With DFT-r2SCAN, we obtain for TlSbF6 (thallium hexafluoroantimonate) (#148) a wavenumber of the lowest-lying optical phonon at the Brillouin zone centre (negative if imaginary) of 43.25 cm^-1, a one-third of the trace of the high-frequency dielectric tensor of 2.418, an isotropically averaged refractive index n(λ → ∞) of 1.555 and a double refraction (ne − no) of 0.022.

With DFT-HSE06, we obtain for the Ta-Nb-W-Ru compound Ta2NbWRu2 (#65) (-3% uniaxial strain along [001]) a wavenumber of the lowest-lying optical phonon at the Brillouin zone centre (negative if imaginary) of 102.9 cm^-1.

With DFT-PBEsol, we obtain for the Co-Rh compound Co4Rh (#87) a wavenumber of the lowest-lying optical phonon at the Brillouin zone centre (negative if imaginary) of 164.9 cm^-1.

With DFT-PBEsol, we obtain for Ti4Ga3Si5 (Cm) a wavenumber of the lowest-lying optical phonon at the Brillouin zone centre (negative if imaginary) of 122.7 cm^-1.

Calculations on In3SbSe2 (#139) (+2.4% uniaxial strain along [110], other dimensions held) with MACE-MPA-0 (machine-learned potential) yield a wavenumber of the lowest-lying optical phonon at the Brillouin zone centre (negative if imaginary) of -36.31 cm^-1.

Calculations on PbSnSSe (#160) with DFT (LDA) yield a wavenumber of the lowest-lying optical phonon at the Brillouin zone centre (negative if imaginary) of 29.92 cm^-1.

With optB88-vdW, we obtain for the Pd-Ni-Ag-Sn compound PdNi2AgSn2 (#65) (+2.4% biaxial strain in the (100) plane) a wavenumber of the lowest-lying optical phonon at the Brillouin zone centre (negative if imaginary) of 19.02 cm^-1.

Calculations on the Nb-Mo compound NbMo (#221) (-3% uniaxial strain along [110]) with DFT-r2SCAN yield a wavenumber of the lowest-lying optical phonon at the Brillouin zone centre (negative if imaginary) of 253.0 cm^-1.

With r2SCAN+D3(BJ), we obtain for the rubidium telluride RbTe (#55) a wavenumber of the lowest-lying optical phonon at the Brillouin zone centre (negative if imaginary) of 26.17 cm^-1.

Calculations on the lanthanum gallium selenide LaGaSe2 (#31) with DFT-PBEsol yield a wavenumber of the lowest-lying optical phonon at the Brillouin zone centre (negative if imaginary) of 53.93 cm^-1, a one-third of the trace of the high-frequency dielectric tensor of 12.79, a directionally averaged lattice thermal conductivity κL at 300 K of 1.595 W/m·K, a κl,avg (300 K, no isotope scattering) of 1.601 W/m·K and an isotropically averaged refractive index n(λ → ∞) of 3.577.

Calculations on the Sr-Ca-La-Ni compound SrCa2LaNi (#123) (-0.75% biaxial strain in the (100) plane) with SevenNet-l3i5 (machine-learned potential) yield a wavenumber of the lowest-lying optical phonon at the Brillouin zone centre (negative if imaginary) of -39.10 cm^-1.

Calculations on alpha-lithium iodate (+1.6% biaxial strain in the (0001) plane) with DFT-PBEsol yield a wavenumber of the lowest-lying optical phonon at the Brillouin zone centre (negative if imaginary) of 100.4 cm^-1, a directionally averaged lattice thermal conductivity κL at 300 K of 1.960 W/m·K, a phonon thermal conductivity κph in the plane normal to c at 300 K of 1.879 W/m·K, a c-axis κ_lat at 300 K of 2.120 W/m·K and a κl,avg (300 K, no isotope scattering) of 1.963 W/m·K. In the lab, unstrained LiIO3 (P63) shows a thermal conductivity of 0.65 W/(m K) (along c, 298 K). In the lab, unstrained LiIO3 (α, P63) shows a thermal conductivity of 1.27 W/(m K) (single crystal, in the basal plane) and a thermal conductivity of 0.65 W/(m K) (single crystal, along c).